Simulation summary

When rhombohedral Cd3 Mg1 S2 Se2 (R3m) is calculated with DFT-r2SCAN, the θ<sub>D</sub> from the mean sound velocity is 215.3 K.
We ran r2SCAN+rVV10 on the tetragonal MoO<sub>2</sub>(100)/SrO(100) interface, coincidence cell 2 and found that its minimum atom–atom distance between film and substrate is 2.52 Å and its potential step due to the interface dipole is 2.26 eV.
When monoclinic Rh1 Se4 Ti2 (C2/m) is calculated with DFT-r2SCAN, the C<sub>44</sub> is 57.0 GPa, the C<sub>55</sub> is 55.5 GPa, the C<sub>66</sub> is 44.7 GPa, the C<sub>15</sub> is -6.7 GPa, the C<sub>25</sub> is 10.3 GPa and the C<sub>35</sub> is 16.0 GPa.
We ran vdW-DF2 on D03 Fe<sub>3</sub>Ga (remark: from a calculation that gave no moduli) and found that its elastic stiffness constant C<sub>11</sub> is 104 GPa, its elastic stiffness constant C<sub>12</sub> is 132 GPa, its elastic stiffness constant C<sub>13</sub> is 132 GPa, its elastic stiffness constant C<sub>33</sub> is 104 GPa, its elastic stiffness constant C<sub>44</sub> is 91.1 GPa and its elastic stiffness constant C<sub>66</sub> is 91.1 GPa.
We ran PET-OMAD-S (machine-learned potential) on rhombohedral As3 Ga4 In1 P2 (R3m) (remark: without LO-TO splitting) and found that its maximum zone-center phonon frequency (no LO-TO splitting) is 360 cm^-1.
When the (10-17) surface plane of rhombohedral Ca2 Pd3 (R-3m) is calculated with r2SCAN+rVV10, the surface energy per unit area is 0.8 J/m2.
When monoclinic Cu3 Ge1 O10 P2 (P2<sub>1</sub>/m) (for T = 600 K) is calculated with DFT-r2SCAN, the cubic force at classical thermal amplitudes (% of harmonic) is 21.
When orthorhombic Ni5 Sn1 (Cmmm) is calculated with DFT-r2SCAN, the bulk elastic modulus is 188 GPa.
We ran r2SCAN+U on CaCr<sub>2</sub>O<sub>4</sub> spinel and found that its electron DOS mass m<sub>de</sub> is 2.4 m_e, its N<sub>c</sub> at 300 K is 9.4e+19 cm^-3, its energy offset of the next same-spin conduction band is 0.00 eV, its separation between the spin-up and spin-down conduction band minima is 0.07 eV, its hole effective mass m<sub>p</sub>* is 7.4 m_e and its DOS effective mass m*<sub>DOS</sub> (holes) is 8.8 m_e.
We ran DFT-r2SCAN on orthorhombic Ag1 F4 Sc1 (Cmmm) and found that its VB1–VB2 splitting is 0.24 eV.
We ran DFT-PBEsol on the (103) surface plane of tetragonal Ge3 O4 Sc4 Zn1 (P-4m2) and found that its surface energy per unit area is 1.0 J/m2.
When cubic Cu1 Fe1 Ga1 Ir1 (F-43m) is calculated with DFT-r2SCAN, the intraband plasma frequency is 5.28 eV, the v<sub>F</sub>,rms is 5.30 ×10⁵ m/s, the bulk resistivity × electron mean free path is 13.1 ×10⁻¹⁶ Ω m² and the spin polarisation of the current is 91 %.
We ran DFT-HSE06 on triclinic C<sub>10</sub>H<sub>32</sub>CoN<sub>6</sub>O<sub>16</sub>S<sub>2</sub> (P-1) and found that its largest absolute integrated magnetization in any Co atomic sphere is 2.66 μB.
When C15 SmRh<sub>2</sub> is calculated with rev-vdW-DF2, the E<sub>form</sub> is -0.7 eV/atom. Measurements on it find a formation enthalpy of -196.5 kJ/mol (direct synthesis calorimetry at 1273 K).
We ran HSE06+SOC on CB electrons in tetragonal Be2 Ge1 P4 Sn1 (I-4) and found that its S at carrier concentration 1e+18 cm⁻³ and T = 600 K is -570 μV K⁻¹, its S at carrier concentration 1e+19 cm⁻³ and T = 600 K is -375 μV K⁻¹, its S at carrier concentration 1e+20 cm⁻³ and T = 600 K is -198 μV K⁻¹ and its S at carrier concentration 1e+21 cm⁻³ and T = 600 K is -88 μV K⁻¹.
When Sb in place of Ge at the interface of NiGe(212) on Ge(001) (0.78×10¹⁴ per cm²) is calculated with DFT-r2SCAN (remark: the Fermi level reaches a band edge; an idealized interface; this method failed its lab check), the n-SBH shift relative to the undoped interface is -0.05 eV.
We ran DFT-r2SCAN on orthorhombic Ba1 S2 Se2 Y2 (Cccm) (at the lattice parameters of BaIn<sub>2</sub>S<sub>2</sub>Se<sub>2</sub>) and found that its calculated VBM–CBM gap is 2.3 eV.
We ran r2SCAN+rVV10 on rhombohedral Bi8 Te9 (R-3m) and found that its C<sub>11</sub> is 71.8 GPa, its C<sub>12</sub> is 20.0 GPa, its C<sub>13</sub> is 21.1 GPa, its C<sub>33</sub> is 34.2 GPa, its C<sub>44</sub> is 22.6 GPa and its C<sub>14</sub> is -12.1 GPa.
We ran r2SCAN+SOC on Zr substituting for Nb in A15 Nb3Sn (Pm-3n) (1 in 24) (remark: doubtful: the cells may differ in a second way, such as a distortion that only some of them made, so their differences needn't come from the stated change) and found that its density of electronic states g(E) within roughly 0.4 eV on either side of the Fermi level is 1.103 states/eV per atom.
We ran r2SCAN+U on cubic Al1 F6 Np1 (Fm-3m) and found that its E<sub>form</sub> is -3.9 eV/atom.
We ran DFT-r2SCAN on orthorhombic Hf1 Ni1 Pt1 Rh1 (Pmmm) and found that its avg. Bader charge (Hf) is 1.82 e, its avg. Bader charge (Ni) is -0.09 e, its avg. Bader charge (Rh) is -0.65 e and its avg. Bader charge (Pt) is -1.08 e.
We ran DFT-r2SCAN on hexagonal Ga1 Rh1 Ta1 (P6<sub>3</sub>/mmc) and found that its modulus of rigidity (G) is 55.5 GPa, its Young modulus is 153 GPa, its Poisson's ratio (μ) is 0.38, its density is 13 g/cm3, its incompressibility K is 211 GPa and its universal anisotropy index A^U is 1.6.
We ran r2SCAN+rVV10 on P6/mmm YCu5(10-10) on Pm-3m BaZrO3(100) and found that its minimum atom–atom distance between film and substrate is 2.07 Å and its potential step due to the interface dipole is 1.30 eV.
When the (100) surface plane of monoclinic Bi1 P2 Se6 Tl1 (P2<sub>1</sub>/c) is calculated with r2SCAN+rVV10, the surface energy per unit area is 0.2 J/m2.